Formula	Symmetry	Case	Functional	Theoretical bandgap [eV]	experimental value
Cu3MgSi4O12	P2/m	-	r²SCAN+U	2.41	-
orthorhombic Ba2IrO5	Pnma, No. 62	-	r²SCAN	0.84	-
monoclinic lithium tetrabromogallate	P21/c, No. 14	-	HSE06	4.72	-
orthorhombic germanium diphosphide	Pbam, No. 55	-	HSE06	1.64	-
PdSe	P42/mbc	-	vdW-DF-cx	0.13	PdSe (B34, P42/m): band gap 0.2 eV (polycrystal, thermal gap, n-type)
wolframite-type magnesium wolframate	-	-	HSE06, corrected for spin-orbit coupling	4.94	band gap 4.95 eV (77 K, excitation threshold of thermally stimulated luminescence)
trigonal La3AsTe2	P-3m1, No. 164	-	HSE06	0.00	-
tetragonal Ti3AuIn2	P4/mmm, No. 123	biaxial ε∥ = -3%, (001) plane	WC	0.00	-
monoclinic C2H4Sb4	P21/c, No. 14	-	HSEsol	0.00	-
monoclinic Ag2AsS2	C2/m, No. 12	-	HSE06	0.00	-
monoclinic yttrium oxytungstate	C2/c, No. 15	-	HSE06	4.07	-
AuGeNbO5	P3	-	r²SCAN	0.81	-